According to DFT-r2SCAN, Bi2 Ni1 Sm5 in I4/mcm has a density of 8.73 g/cm3, an energy relative to competing phases of 71 meV per atom and a D(EF) of 0.69 per eV per atom.
At the DFT-r2SCAN level, C1 In1 La2 Y1 in P4/mmm shows a number of electrons in occupied 5d states per La atom of 2.0, a number of electrons in occupied 4f states per La atom of 0.2, a normalized first moment of the occupied La 4f projected density of states about EF of -1.19 eV, a number of electrons in occupied 4d states per Y atom of 1.7, a number of electrons in occupied 5s states per In atom of 1.2 and a normalized first moment of the occupied In 5s projected density of states about EF of -4.95 eV.
According to DFT-r2SCAN, 57Fe Mössbauer spectroscopy of Fe1 P4 Si4 in P1 has an isomer shift at Fe nuclei relative to bcc Fe of 0.13 mm/s, a quadrupolar splitting for Fe of 0.42 mm/s, a Fe-site Vzz of 2.49 ×10²¹ V/m² and an EFG asymmetry parameter η at the Fe site of 0.28.
At the DFT-HSE06 level, C1 In2 S1 in I-42d (uniaxially strained by +3% along [110]) shows a strong optical absorption onset E_onset at 10 μm⁻¹ of 3.034 eV, a reflectance at 589 nm of 22.34 %, a refractive index at 589 nm of 2.779, an optical constant k at λ = 589 nm of 0.181, a refractive index at 193 nm of 2.232 and an optical constant k at λ = 193 nm of 2.075.
According to DFT-r2SCAN, TaCrNi6 in Pmm2 has a d ln M/d ln V of 1.55 and a bulk modulus of 217 GPa.
According to DFT (LDA), Au1 Ni1 Ti4 in P4/mmm (remark: without LO-TO splitting) has a top zone-centre optical mode of 331 cm-1.
According to r2SCAN+U, Cr1 Nb2 O6 in C2/m has a mean-field ordering temperature of 54 K and a Curie–Weiss θ of 46 K.
According to r2SCAN+rVV10 with HSE06 band edges, Ca vacancy in SrCa2Se3 in P-3m1 (in the growth that favours it most) has a defect formation energy ΔHD,q (q = -1, EF = EV) of 3.12 eV and a defect formation energy ΔHD,q (q = -2, EF = EV) of 3.99 eV.
At the DFT-r2SCAN level, Bi1 Co3 La6 in P2_1/m shows a D(EF) with spin-orbit interaction of 0.63 per eV per atom.
At the r2SCAN+rVV10 with HSE06 band edges level, hexagonal MoTe2(0001) with a cubic TlBr(110) overlayer shows a valence band offset Ev(TlBr) − Ev(MoTe2) of -0.580 eV and a conduction band offset Ec(TlBr) − Ec(MoTe2) of 0.0622 eV.
At the a hybrid's calculation of manganese's light (HSE06 ΔSCF on r2SCAN+U's structure, scaled to measurement) level, Ca3 Cd1 F8 in Pm-3m shows a Mn²⁺ emission energy of 2.42 eV.
At the r2SCAN+rVV10 level, 121Sb Mössbauer spectroscopy of Na3 Pu1 Sb2 Te6 in C2/m shows a chemical isomer shift of antimony with respect to InSb of -7.20 mm/s, a quadrupolar coupling constant at the Sb nucleus of 0.61 mm/s, a Sb-site Vzz of -1.40 ×10²¹ V/m² and an EFG asymmetry parameter η at the Sb site of 0.32.